Calculated properties

YRu2Al2B [P4/mmm] by r2SCAN => superconducting gap Δ 0.039 meV, London penetration length 59 nm, superconducting coherence length 1800 nm, γ (with electron-phonon mass enhancement) 8.2 mJ/(K² mol of formula units), density of states at the Fermi level for both spins 0.42 per eV per atom, Drude plasma frequency 3.9 eV
Ca2SnS4 [Pbam] by r2SCAN => elastic constant C44 40.6 GPa, elastic constant C55 34.5 GPa, elastic constant C66 33.1 GPa
Pd2Ag5 [C2/c] by r2SCAN => plasma frequency 6.16 eV, root-mean-square Fermi velocity 9.34 ×10⁵ m/s, interconnect figure of merit ρλ 12.8 ×10⁻¹⁶ Ω m², minimum plasma frequency 5.66 eV, maximum plasma frequency 6.70 eV, resistivity × MFP along the best axis 11.6 ×10⁻¹⁶ Ω m²
MgZnAl [Pnma] by r2SCAN => bulk modulus K 68 GPa
Sr3CaIr2O9 [P21/c] by r2SCAN => phonon band center 309 cm-1, Debye temperature from the mean phonon frequency 592 K, max. phononic bandgap width 105 cm-1, vibrational zero-point energy 57.4 meV per atom, heat capacity per unit mass at constant volume and 298 K 0.364 J g⁻¹ K⁻¹
ScCo2Ga4 [R-3m] by HSE12s => density of states within about 0.2 eV of the Fermi energy 0.396 states/eV per atom
Ga2TeS [R3m], ε_[1-100] = -3%, uniaxial by r2SCAN+D3(BJ) (remark: doubtful) => directional harmonic mean hole mass ⟨1/m_h*⟩⁻¹ 0.264 m0
In3AlSb4 [P-43m] by r2SCAN+rVV10 => density-of-states mass of conduction electrons 0.042 m0, effective density of states at the conduction band edge at 300 K 2.1e+17 per cm³, energy of the next conduction band above the lowest one 0.66 eV, hole effective mass 0.37 m0, m*_DOS,h 1.3 m0, hole effective density of states (Nv) at 300 K 3.8e+19 per cm³
CaCu4In [F-43m], +0.75% uniaxial strain along [001] by HSE06 => cell volume per atom 16 Å^3/atom
N-terminated diamond (111)–Pt interface by r2SCAN with HSE06 band edges (remark: this method failed its lab check) => φ_Bn 2.03 eV, φ_Bp 3.27 eV
Na2CaNpBr8 [P2/m] by r2SCAN+rVV10 shifted to the HSE06 gap => refractive index at 589 nm in a direction 19° from the a axis 1.90, refractive index along the b axis at 589 nm 1.92, index of refraction at 589 nm for light polarized 22° from the c-axis 1.93
NaMg(SO4)F·2H2O [P21/m] by r2SCAN => elastic constant C11 78.7 GPa, elastic constant C12 32.5 GPa, elastic constant C13 27.7 GPa, elastic constant C22 111 GPa, elastic constant C23 31.2 GPa, elastic constant C33 77.6 GPa
LaSiP3 [P21/c], P vacancy, site 4e at 0.32 0.71 0.74 by DD-RSH-CAM (remark: further charges may be stable) => (+1/0) defect level above the top of the valence band 1.19 eV, (+1/0) defect level below the bottom of the conduction band 0.02 eV
Mg3ZnO4 [Pm-3m] by HSE06 => electronic dielectric constant 3.33, index of refraction 1.83, n_max − n_min 0.000, below-bandgap Fresnel reflectance 0.085, optical polarizability 7.86 Å³ per formula unit
Cr3Pt2Au3 [Cmmm] by PBEsol (remark: not the ground state; doubtful: it relaxed to a cell whose proportions differ from the given one's by over 8%) => enthalpy of formation 0.1 eV atom⁻¹
CeThN3H [P3m1] by r2SCAN shifted to the HSE06 gap => real part of the refractive index at 589 nm with the electric field perpendicular to c 3.22, n (E ∥ c, λ = 589 nm) 3.06
GdCuO2 [P63/mmc], under biaxial strain of -2% in the (0001) plane by rigid-ion Morse (force field) (remark: doubtful: it relaxed to a cell whose proportions differ from the given one's by over 8%) => cell volume per atom 15 Å^3/atom
LaPdSi [P63/mmc], (11-20) slab, slab thickness = 6.3 Å by HSE12s => theoretical band gap 0.0 eV
α-quartz silicon dioxide [P3221], defect pair of a Zr-on-Si substitution and a Si monovacancy by HSE06 (remark: a lower state of Zr_Si–v_Si(+1) may be missing; Zr_Si–v_Si can rearrange into a lower defect) => total magnetisation (charge state +1) 1 μ_B
rock salt scandium phosphide [Fm-3m] by r2SCAN => ρ_calc 3.35 g/cm^3, cohesive energy (E_coh) 5.40 eV atom⁻¹, N(E_F) 0.103 per eV per atom; vs measured: density = 3.365 g/cm³ (NaCl type, powder, x-ray density), cohesive energy = 1062 kJ/mol (heats of formation)
Fe5Co6Pb [Immm], on the lattice of Fe5Co6Ga by PBEsol+DMFT => maximum dynamically screened moment of a d shell in the paramagnetic state 2.320 μ_B, largest instantaneous d-electron local moment 2.600 μ_B
Cd2In2Te5 [C2] by r2SCAN+rVV10 => bulk modulus K 31 GPa
KV2TeO8 [C2/m] by r2SCAN => modulus of the vanadium nuclear quadrupole coupling e²Qq/h 3.37 MHz, highest pure quadrupole resonance frequency of vanadium 0.705 MHz, main component V_zz of the EFG tensor at Te 3.48 ×10²¹ V/m², η of the EFG at Te 0.49
AuAsOS [P21], S-on-As antisite, at (0.03, 0.75, 0.59), Wyckoff 2a by r2SCAN with HSE06 band edges => PL band width W(300 K) for electron capture by the +1 state 0.52 eV
In2Ga3Sn [C2/c] by r2SCAN => ε″ (interband, 0.5 eV) 249, ε″ (interband, 0.75 eV) 109, ε″ (interband, 1 eV) 61, ε″ (interband, 1.25 eV) 40, ε″ (interband, 1.5 eV) 33, ε″ (interband, 2 eV) 22
Zn3P2O8 [P-1], ε_[010] = -2.25%, uniaxial by evGW0@PBEsol (remark: doubtful: the pseudopotential, basis or grid may have caused an error) => theoretical band gap 6.2 eV
Sr4V2O4(Se2O5)(SeO3)4 [Fdd2] by BEEF-vdW => cell volume per atom 16 Å^3/atom; vs measured: volume = 14.90 Å³/atom (296 K, diffraction)
collinsite (Ca2Mg(PO4)2·2H2O), H monovacancy, lattice site 2i, frac. coords [0.08, 0.17, 0.68] by r2SCAN with HSE06 band edges => PL band width W(300 K) for electron capture by the 0 state 0.97 eV
Tc3Pd [P63/mmc] by r2SCAN => ⟨ε_2^inter⟩ (800–2500 nm) 53
hexagonal zirconium monoxide by HSE12 => lowest zone-center optical phonon frequency (negative if imaginary) 198.1 cm-1
Bi2MnHfS6 [P21/c] by r2SCAN+rVV10 => largest atomic magnetic moment 4.22 μ_B, energy advantage of parallel spin alignment over the best alternative arrangement -21 meV per magnetic atom
LiP5 [Pna21], hole-type charge carriers by HSE06+SOC => S at carrier concentration 1e+18 cm⁻³ and T = 900 K 705 uV/K, S at carrier concentration 1e+19 cm⁻³ and T = 900 K 507 uV/K, S at carrier concentration 1e+20 cm⁻³ and T = 900 K 311 uV/K, S at carrier concentration 1e+21 cm⁻³ and T = 900 K 133 uV/K